| compound | space group | functional | remark | result | experimental value |
|---|---|---|---|---|---|
| MgAl2O4 spinel | Fd-3m | B3LYP | - | Debye temperature (ΘD) 864 K | Debye temperature = 850 K (spinel, single crystal) |
| half-Heusler TiNiSn | F-43m | HSEsol | - | Debye temperature (ΘD) 428 K | Debye temperature = 417 K (calorimetric, low-temperature specific heat) |
| hexagonal Ho6FeSb2 | P-62m | r2SCAN+rVV10 | metallic, and in good metals electrons carry most of the heat | Debye temperature (ΘD) 222 K; κ_min 0.48 W/(m K) | - |
| cyclohexasulfur (S) | - | HSE06+D3 | - | Debye temperature (ΘD) 239 K | S (Fddd): Debye temperature = 188 K (with the velocities taken at room temperature, from ultrasonic velocities, on a single crystal) |